K₂TaBiO₆ [Fm3̄m, cubic] | GGA-PBEsol (remark: doubtful) | total (electronic + ionic) dielectric constant 28
KCuThTe₃ [Cmcm, orthorhombic] | r²SCAN | total (electronic + ionic) dielectric constant 13
TlPd₂S₃ [R3̄m, rhombohedral] | r2SCAN+rVV10 | total (electronic + ionic) dielectric constant 19
Sr₂(CN₂)F₂ [P3̄m1, trigonal] | r2SCAN+rVV10 | total (electronic + ionic) dielectric constant 6
LuWN₃ [Pna2₁, orthorhombic] | r2SCAN+rVV10 | total (electronic + ionic) dielectric constant 53
c-BN | AM05 | total (electronic + ionic) dielectric constant 7; vs experiment: static permittivity = 7.1 (300 K, infrared reflectivity)
ordered Hg₀.₂₅Zn₀.₇₅S [P3m1, trigonal], biaxial ε∥ = +0.75%, (0001) plane | GGA-PBE (remark: doubtful) | total (electronic + ionic) dielectric constant 12
LuAlO3 [R3c], +0.8% biaxial strain in the (0001) plane | GGA-PBEsol | total (electronic + ionic) dielectric constant 21; vs experiment: LuAlO3 (hexagonal): static permittivity = 10 (film, accumulation capacitance)
ScInO₃ [R3c, rhombohedral], under 6 GPa pressure | GGA-PBEsol | total (electronic + ionic) dielectric constant 15
HfGeO4 [Cmmm] | LDA | total (electronic + ionic) dielectric constant 19
C [Fd3̄m, cubic], biaxial ε∥ = -1%, (001) plane | GGA-PBEsol | total (electronic + ionic) dielectric constant 6; vs experiment: unstrained C (cubic, Fd-3m): static permittivity = 5.7
ordered Ba₀.₇₅Sr₀.₂₅Te [Pm3̄m, cubic], ε_[110] = -1%, uniaxial | GGA-PBEsol | total (electronic + ionic) dielectric constant 13